DFT results

Formula	Space group	Case	Functional	Remark	Result	measured
KBr3 (potassium tribromide)	No. 61	-	r2SCAN+rVV10	-	volume per atom 32.8 Å³/atom	-
BeSiTa	No. 194	-	PBEsol	without LO-TO splitting	top zone-centre optical mode 725 cm^-1	-
Cd4KTl	No. 63	-	the learned potential PET-MAD, at its own relaxed structure and not DFT's	-	equilibrium volume predicted by a machine-learned interatomic potential 28.45 Å³/atom; ΔE_f (MLIP-only relaxation) -0.085 eV/atom; ML-predicted energy above hull at the ML-relaxed geometry 40 meV/atom	-
As2PtSi2	No. 4	-	r2SCAN+rVV10	-	mass density 7.29 g cm⁻³; cohesive energy 4.71 eV/atom; density of states at the Fermi level 0.142 per eV per atom	-
CsFI2O5	No. 8	-	r2SCAN+rVV10	-	volume per atom 20.7 Å³/atom	-
Rb2O2 (rubidium peroxide)	No. 71	gap: G0W0, wavelength: 589, thickness: 500	r2SCAN+rVV10 with independent particles and G0W0's gap, where absorption reaches 1 per μm	by direct transitions alone, 0.44 eV above the indirect gap	photon energy at which the absorption coefficient reaches 1 μm⁻¹ 4.98 eV	-
NiScSn	No. 189	-	r2SCAN	-	ΔH_f -0.65 eV/atom	-
BaTa2O6 (barium metatantalate)	No. 162	-	r2SCAN	-	ΔH_f -3.27 eV/atom	-
ordered Mg0.5Zn0.5Te	No. 156	-	PBEsol	-	mass density 4.677 g cm⁻³; mean nearest-neighbour (NN) spacing 2.672 Å; lattice parameter a 4.400 Å; unit cell dimension c 7.302 Å; ⟨d⟩ from the Mg site to its 4 NNs 2.757 Å	-
δ-AuSn	P63/mmc	-	r2SCAN	-	N(E) within ~0.2 eV of E_F 0.314 states/eV per atom; average band velocity magnitude at E_F 12.02 10⁵ m/s; Drude plasma energy ħω_p averaged over directions 7.464 eV; ω_p (basal plane) 7.683 eV; ω_p ∥ c 7.005 eV; directionally averaged resistivity–mean free path product 11.03 10⁻¹⁶ Ω m²	-
CaN2Ti	No. 59	-	an independent-particle absorption spectrum (r2SCAN+rVV10, shifted to HSE06's gap)	-	birefringence at 589 nm 0.090; index of refraction at 589 nm 2.89; calculated energy of the absorption threshold above the fundamental gap 0.05 eV	-
Na6VBr8	Fm-3m	-	r2SCAN+U+rVV10	-	mass density 3.44 g cm⁻³; formation energy ΔE_cp relative to the most competing phases 8 meV/atom	-
As3SiTi2	No. 115	-	PBEsol	-	resistivity ρ at 300 K 31.5 micro-ohm cm	-
NbAs2 (niobium diarsenide)	No. 12	(110)-oriented surface, thickness t = 9.3 Å	PBEsol	-	E_surf 1.54 J/m^2	-
(0001)-oriented HInSiSr surface	No. 164	-	r2SCAN+rVV10	-	E_surf 0.65 J/m^2	-
CaGe3NiTm	No. 65	-	r2SCAN	4f moments left out	magnetization M 0.00 Bohr magnetons per atom	-
H3CO–Si(NH)–CH2–Si–H surface dimer at a strain of +1.5%	-	-	PBE	-	E_strain + E_steric 1.15 eV per dimer; ionization potential 3.35 eV	-
BaMgSi	No. 129	-	PBE	-	bulk modulus 34 GPa	-
C2PtRb2	No. 164	-1.5% (0001) biaxial strain	PBEsol	-	electron effective mass m* 0.28 m0	-
K3O12U4	No. 12	-	r2SCAN+U	-	mass density 5.82 g cm⁻³; formation energy ΔE_cp relative to the most competing phases 55 meV/atom	-
Ag2GeS3	No. 36	-	r2SCAN+rVV10	-	calculated minimum direct band gap 1.14 eV	smallest direct gap = 2.13 eV (powder, UV-vis diffuse reflectance)
(10-11)-oriented B2MoP4 surface	No. 194	-	r2SCAN	-	E_surf 1.79 J/m^2	-
EuNi2P4	No. 70	-	r2SCAN+rVV10	the magnetic order is undecided	largest atomic magnetic moment 6.74 μ_B; magnetization 0.00 T; Fermi-level spin polarization magnitude 0.0 %; energy by which FM order is favored over the best competing order -3 meV per magnetic atom	-
AlCuHf2	No. 123	-	r2SCAN	-	volume per atom 17.5 Å³/atom	-